Laboratory data

By experiment, one obtains for Rb3As (Na3As type, P63/mmc, 8 atoms per cell) a conventional cell volume of 340 Å³.
By experiment, one obtains for Tm (hcp, P63/mmc, 2 atoms per cell, polycrystal, 293 K, X-ray diffraction) a conventional cell volume of 60 Å³.
Measurements on Cs2O (R-3m, hexagonal axes, 9 atoms per cell, X-ray powder diffraction) yield a conventional cell volume of 298 Å³.
By experiment, one obtains for RbVBr3 (P63/mmc, Z = 2, diffraction) a conventional cell volume of 298 Å³.
By experiment, one obtains for Ba (cI2, Im-3m, 2 atoms per cell) a conventional cell volume of 127 Å³.
By experiment, one obtains for AgI (wurtzite, P63mc, Z = 2) a conventional cell volume of 137 Å³.
Measurements on Sb2O3 (alpha, cubic senarmontite, Fd-3m, 80 atoms per cell, 20 K, powder neutron diffraction) yield a conventional cell volume of 1370 Å³.
Measurements on C19H21NO3 (P1, 44 atoms per cell, 100 K, diffraction) yield a conventional cell volume of 395 Å³.
Measurements on LiBr (Fm-3m, 8 atoms per cell, 300 K) yield a conventional cell volume of 166 Å³.
By experiment, one obtains for ThCu2 (C32, P6/mmm, 3 atoms per cell) a conventional cell volume of 58 Å³.
By experiment, one obtains for Ba2CeC3O9F (P21/m, Z = 2, diffraction) a conventional cell volume of 434 Å³.
Measurements on CeNiIn (Fe2P type, P-62m, 9 atoms per cell) yield a conventional cell volume of 195 Å³.
By experiment, one obtains for InTeClO3 (P21/c, 24 atoms per cell, 293 K, diffraction) a conventional cell volume of 395 Å³.
Measurements on PrGaCo2 (Pmma, Z = 2, diffraction) yield a conventional cell volume of 139 Å³.
By experiment, one obtains for CuInTe2 (chalcopyrite, I-42d, Z = 4) a conventional cell volume of 476 Å³.
By experiment, one obtains for TiCu (δ, L1_0, P4/mmm, Z = 1) a conventional cell volume of 28 Å³.
By experiment, one obtains for ThGeO4 (zircon type, I41/amd, 24 atoms per cell, X-ray diffraction) a conventional cell volume of 342 Å³.
Measurements on Co19Zr5P12 (P-62m, 36 atoms per cell) yield a conventional cell volume of 440 Å³.
By experiment, one obtains for Ti4Ni2C (Fd-3m, Z = 16, 296 K, single-crystal X-ray diffraction) a conventional cell volume of 1450 Å³.
Measurements on SiC (15R, R3m, hexagonal axes, Z = 15) yield a conventional cell volume of 311 Å³.
Measurements on KBrO3 (KBrO3 type, R3m, hexagonal axes, Z = 3) yield a conventional cell volume of 255 Å³.
Measurements on SnRh (P213, Z = 4, diffraction) yield a conventional cell volume of 135 Å³.
By experiment, one obtains for C4HBr2S (C2/c, Z = 8, 293 K, diffraction) a conventional cell volume of 1160 Å³.
By experiment, one obtains for AgIn2 (tetragonal, I4/mcm, 12 atoms per cell) a conventional cell volume of 264 Å³.
By experiment, one obtains for TlReO4 (β, scheelite type, I41/a, 24 atoms per cell, form stable above 123 C) a conventional cell volume of 442 Å³.
Measurements on PbF4 (I4/mmm, 10 atoms per cell) yield a conventional cell volume of 145 Å³.
By experiment, one obtains for KMgF3 (perovskite, Pm-3m, Z = 1, cubic or pseudocubic cell) a conventional cell volume of 64 Å³.
By experiment, one obtains for Gd (α, hcp, P63/mmc, 2 atoms per cell) a conventional cell volume of 66 Å³.
Measurements on YbSO4 (hexagonal, CePO4 type, P6222, Z = 3, single crystal, second crystal, possibly slightly hydrated, X-ray diffraction) yield a conventional cell volume of 273 Å³.
Measurements on Y2Ge2O7 (P43212, Z = 4, 295 K, diffraction) yield a conventional cell volume of 573 Å³.
By experiment, one obtains for CuH6C6N5 (Pmmn, 36 atoms per cell, 100 K, diffraction) a conventional cell volume of 439 Å³.
By experiment, one obtains for TaN (δ, fcc, Fm-3m, Z = 4) a conventional cell volume of 82 Å³.